r2SCAN predicts that Fe₂Pd₄Au₃ [#12] has a K0 of 169 GPa. MACE-MPA-0 (machine-learned potential) gives LaScOS₂ [#129] a K0 of 80 GPa. r2SCAN gives V2CrNi [P4/mmm] a K0 of 164 GPa. r2SCAN predicts that NbP [I41md] has a K0 of 195 GPa. Measurements on NbP (I41md) find a bulk modulus of 207 GPa (synchrotron XRD in a diamond anvil cell). r2SCAN predicts that GeSi₃O₈ [#154] has a K0 of 42 GPa. PET-OMat-S (machine-learned potential) predicts that PdAuSn₆ [#148] has a K0 of 57 GPa. RPA predicts that cubic BaSnO3 [Pm-3m] (on the r2SCAN structure) has a K0 of 166 GPa. As measured, BaSnO3 (Pm-3m) has a bulk modulus of 145.8 GPa (polycrystal, 95% dense, ultrasonic pulse-echo). r2SCAN predicts that Ag₄CdSi₂S₇ [#9] has a K0 of 52 GPa.